First-principles data

In experiments on Mn4Be3Si3O12S (P-43n), the volume is 12.14 Å³/atom (diffraction). When cubic Mn₄Be₃Si₃O₁₂S in P-43n, #218 is calculated with DFT-PBEsol, the cell volume per atom is 12.1 Å3/atom.

When rhombohedral AgNbLa₂ in R-3m, #166 is calculated with DFT-r2SCAN, the cell volume per atom is 26.0 Å3/atom.

When cubic Ga₂HgO₄ in Fd-3m, #227 is calculated with DFT-r2SCAN, the cell volume per atom is 11.7 Å3/atom.

We ran DFT-r2SCAN on In8C4S2TeSe in Imm2 and found that its cell volume per atom is 18.0 Å3/atom.

When orthorhombic Li₂NbP₂O₈ in Pnnm, #58 is calculated with DFT-r2SCAN, the cell volume per atom is 12.6 Å3/atom.

In experiments on AlYO3 (P63/mmc), the volume is 12.34 Å³/atom (diffraction). We ran r²SCAN+U on orthorhombic AlYO₃ in Pnma, #62 and found that its cell volume per atom is 10.2 Å3/atom.

As measured, unstrained NbKO3 (P4mm) has a volume of 12.98 Å³/atom (diffraction). When rhombohedral perovskite NbKO₃ (-1.5% (11-20) biaxial strain) is calculated with r²SCAN+D3(BJ), the cell volume per atom is 12.6 Å3/atom.

We ran DFT-HSE06 on rhombohedral Cd₃S₂Se in R3m, #160 and found that its cell volume per atom is 26.6 Å3/atom.

We ran DFT-r2SCAN on hexagonal AlNiZr in P-62m, #189 and found that its cell volume per atom is 15.8 Å3/atom.

Experimentally, NiSO4 (Cmcm) has a volume of 10.68 Å³/atom (diffraction). We ran r²SCAN+U+rVV10 on monoclinic NiSO₄ in P2₁/m, #11 and found that its cell volume per atom is 11.4 Å3/atom.

We ran DFT-PBEsol on MgNb2Ni3 in P4/mmm (-1.6% biaxial strain in the (001) plane) and found that its cell volume per atom is 13.5 Å3/atom.

When monoclinic Ir₂CoS₅ in C2/m, #12 is calculated with r²SCAN+rVV10, the cell volume per atom is 16.4 Å3/atom.